Calculations on B2 ScCu (Pm-3m) with r2SCAN yield a root-mean-square displacement of Sc along one axis at 0 K of 0.048 angstrom and a root-mean-square displacement of Cu along one axis at 0 K of 0.054 angstrom.
Calculations on SrRhPdGa₂ (I-4m2) with r2SCAN yield a heat of formation of -0.75 eV atom⁻¹.
Calculations on PdTiO₄ (Cmmm) with r2SCAN yield a ratio of bulk modulus to shear modulus of 2.76, a speed of sound (longitudinal) of 7.80 km/s, a sound velocity v_T (shear mode) of 3.86 km/s, an average sound velocity of 4.33 km/s, a Debye temperature θ_D of 588 K and a minimum lattice contribution to the thermal conductivity of 1.8 W/m-K.
With r2SCAN, we obtain for LaIr2Al2 (I4/mmm) (on the lattice of LaIr2Ga2) a resistivity ρ at 300 K of 19.2 μΩ cm.
With r2SCAN, we obtain for the (001) facet of YBiO₄ (P2/c) (film thickness 5.4 Å) a surface energy γ of 1.09 J/m^2.
Calculations on Mg₈Au₂Ga₃ (Cmmm) with r2SCAN yield a spectral width of the indefinite-permittivity range of 0.00 eV and a mean imaginary part of the interband dielectric function from 800 to 2500 nm of 65.
Calculations on La₂AsSb (P4/mmm) with HSE06 yield a wavenumber of the lowest-lying optical phonon at the Brillouin zone centre (negative if imaginary) of 66.84 cm⁻¹.
With LDA, we obtain for tetragonal SrHfO₃ (I4/mcm) an orientationally averaged electronic relative permittivity ε_r,∞ of 4.457, a n_avg (long-wavelength limit, mean over directions) of 2.111 and a birefringence Δn (n_e − n_o) of 0.032.
With r2SCAN+U, we obtain for SrLaNiTaO6 (F-43m) a Néel point of 34 K, a mean-field ordering temperature of 47 K, a T_CW of -49 K, a magnon energy bandwidth of 12 meV and a maximum spin wave speed c_max of 8.6 km/s.
Calculations on La₂PdZn₄Ge₃ (P-4m2) with r2SCAN yield a real relative permittivity (n² − k²) at 633 nm of 5.4 and a dielectric loss factor ε″ at 633 nm wavelength of 25.
Calculations on the (130) facet of BaZnO₂ (Cmcm) (Zn-terminated, with Ba beneath) with r2SCAN yield a Zn surface-atom displacement along the outward normal, referenced to the slab center of -0.44 angstrom.
Calculations on K₂Pu₂HfSe₆ (C2/m) with r2SCAN+rVV10 shifted to the HSE06 gap yield a zero-frequency electronic refractive index of 2.35, an ε_inf of 5.50, a refractive index at a wavelength of 589 nm of 2.57, a long-wavelength birefringence of 0.321, a birefringence value (Δn) at λ = 589 nm of 0.529 and a photon energy hν at the 1 per micron onset of direct absorption of 2.29 eV.
Calculations on KFe3F9 (Amm2) with r2SCAN+U yield a net magnetization of 0.00 μ_B/atom.
Calculations on ZnC4O4·2H2O (C2/c) with r2SCAN yield a specific heat at constant volume at 298 K of 0.951 J/g·K.
Calculations on PdPtNi₆ (P-6m2) (superlattice with 1/1 periodicity) with EAM (force field) yield a polycrystalline shear modulus in the Voigt-Reuss-Hill approximation of 58.86 GPa, an E_Hill of 159.4 GPa, a maximum zone-centre phonon frequency ω_max of the modelled cell of 287.3 cm⁻¹, a ν (Hill average) of 0.354, a longitudinal wave velocity of the polycrystalline aggregate of 4.741 km/s and a speed of sound (shear waves, polycrystal) of 2.253 km/s.
Calculations on Sc4PdCu2In (R-3m) with r2SCAN yield a ρλ figure of merit along the worst transport axis of 13.4 ×10⁻¹⁶ Ω m².
Calculations on L12 NbRu₃ (Pm-3m) with r2SCAN yield a G-modulus of 134 GPa and a Young's modulus of 349 GPa.
Calculations on V₂CAl (R-3m) with SevenNet-0 (machine-learned potential) yield a heat of formation of -0.55 eV atom⁻¹. When V2CAl (P63/mmc) is measured, the formation enthalpy is -188 kJ/mol, or -0.488 eV per atom (at 298 K, from a reaction's equilibrium temperature).
Calculations on double perovskite NaBa₂IO₆ with r2SCAN (remark: without LO-TO splitting) yield an ω_max(Γ) of 721 cm⁻¹. Experimentally, it has a highest zone-centre phonon of 713 cm⁻¹ (powder, Raman).
With r2SCAN, we obtain for Sr₂PbF₈ (Cm) a heat of formation of -3.27 eV atom⁻¹.
With r2SCAN, we obtain for Ba₄Au₃Sn (Pmm2) a real relative permittivity (n² − k²) at 633 nm of -2.3 and a dielectric loss factor ε″ at 633 nm wavelength of 9.6.
With r2SCAN, we obtain for a neutral N monovacancy (VN) in Ce₂N₂Se (P-3m1) (N-rich chemical potentials) a ΔE_f without atomic relaxation of 2.94 eV.
Calculations on dhcp Pr (P6₃/mmc) with r2SCAN yield a bare plasma frequency ω_pl of 4.07 eV, a r.m.s. Fermi speed of 4.30 ×10⁵ m/s, a λ × ρ_0 of 13.5 ×10⁻¹⁶ Ω m², a min. plasma freq. of 3.84 eV, a maximum Drude plasma frequency of 4.50 eV and a best-axis ρλ of 12.2 ×10⁻¹⁶ Ω m².
With r2SCAN, we obtain for Li₃RuO₄ (P2/c) (T = 300 K) a lattice component of thermal conductivity (κ_l) of 3.7 W/m-K, a monoisotopic lattice thermal conductivity of 3.7 W/m-K, a lattice thermal conductivity κ_L for 100 nm grains of 2.9 W/m-K, a thermal diffusivity due to phonons of 1.0 mm²/s, a heat capacity at constant volume (C_v) of 3.54 MJ/(m³ K) and a heat-capacity-weighted anharmonic linewidth-to-frequency ratio in percent of 4.9.